crystal, space group, case, method, theoretical band gap [eV], expt.
LaAcNa₂Se₄, P2/m, -, mTASK, 3.8, -
yttrium chromate(V), P2₁/c, -, HSE06, 2.2, -
CrTiSi₃C₅, P3m1, -, HSE06, 0.9, -
InZnPSe, R3m, -, CAM-B3LYP, 4.3, -
IrSc₂Ba₃O₉, P3̄m1, -, HSE06, 1.3, -
ordered Sr₀.₇₅Ca₀.₂₅Si₂, R32, -, r2SCAN, 0.0, -
CdMg₂CaTe₃Se, Cmcm, -, r2SCAN, 0.6, -
Ag₂Si, R3̄m, -, r2SCAN+rVV10, 0.0, -
USr₂K₃S₆, C2/m, -, HSE06, 2.8, -
ordered Cd₀.₈Hg₀.₂S₀.₈Se₀.₂, Cm, -, HISS, 1.9, -
C₈H₄CuN₂O₄, Pnma, -, r2SCAN+rVV10, 1.0, -
ordered Mg₀.₇₅Zn₀.₂₅Te, P4̄3m, -, GW (G0W0 from r2SCAN), 3.5, -
AgCuS, P63/mmc, on the lattice of NaCuS, HSE06, 0.0, "unstrained AgCuS (room-temperature orthorhombic (beta), Cmc21): band gap = 0.9 eV (optical diffuse reflectance)"
V5Se4, C2/m, -, r2SCAN, 0.0, -
KSnMoF6, P3, -, HSE06, 4.1, -
MgSrS₂O₈, R3̄, -, TASK, 8.9, -
AlIr₆Zr, P4/mmm, -, HSE06, 0.0, -
Sc3InN4, I4/mmm, at 4.5 GPa, GW (G0W0 from PBE), 1.6, -
ordered Cd₀.₄Hg₀.₄Zn₀.₂Se, Cm, "+1.5% biaxial strain in the (001) plane, other dimensions held", HSE06, 0.8, -
Ba2FeWO6, R-3m, -, HSE06, 2.3, -
Au₆TiMg, C2/m, -, HSE06, 0.0, -
C₂₀H₂₀CdN₂O₈, P1̄, -, HSE06, 2.6, -
MoNbGe₄, C2/m, -, HSE03, 0.0, -
Ca2GeB2O7, P-421m, -, HSE06, 6.5, -
MgCa₃O₁₂, C2, -, HSE06, 5.1, -
MgHF, Pmn2₁, -, r2SCAN, 5.4, -
ordered Hg₀.₇₅Cd₀.₂₅Cl₂, R3̄m, -, HSE06, 3.4, -
C₁₀H₄F₃NO₂S, P2₁/c, -, optB88-vdW, 2.8, -
C6H18Cl4CoN2, P-1, -, HSE06, 4.8, -
Al₃PAs₂, Imm2, "(010) face, 6.0 Å film", PBE0@PBE, 1.8, -
C11H7N, P21, +0.75% biaxial strain in the (001) plane, HSE06+D3(BJ), 3.4, -
SnMnCu₂Se₃S, Cm, -, HSE06, 1.0, -